Compound & Space group & Functional & Formation enthalpy [eV per atom] & experiment \\
\hline
LiTiPdTl & F-43m & AM05 & -0.31 & - \\
BaGdZn$_{3}$GaO$_{7}$ & P6$_{3}$mc & r2SCAN & -2.38 & - \\
ScNiIn2 & I4/mmm & r2SCAN & -0.41 & - \\
RbKPdBr$_{2}$Cl$_{2}$ & P2/m & HSE06 & -1.48 & - \\
Ni9AlSi2 & P4/mmm & r2SCAN & -0.43 & - \\
CuAu-ordered CuInS$_{2}$ & P$\bar{4}$m2 & PBEsol & -0.51 & CuInS2 (I-42d): formation enthalpy = -0.574 eV per atom (from 902 to 1,110 K, by Knudsen-cell mass spectrometry) \\
lanthanum copper silicide (LaCuSi) & P4/nmm & BEEF-vdW & -0.55 & - \\
Ca$_{2}$GeO$_{4}$ & Fddd & r2SCAN & -2.78 & - \\
Th5Os2Au2 & Cmce & r2SCAN & -0.52 & - \\
Ga4GeBi2Se & I-42m & PBEsol & -0.06 & - \\
EuAu$_{3}$(CN)$_{6}$·3H$_{2}$O & P6$_{3}$/mcm & r²SCAN+rVV10 & -0.35 & - \\
calcium yttrium oxide (CaY$_{2}$O$_{4}$) & Fd$\bar{3}$m & PBEsol & -3.47 & - \\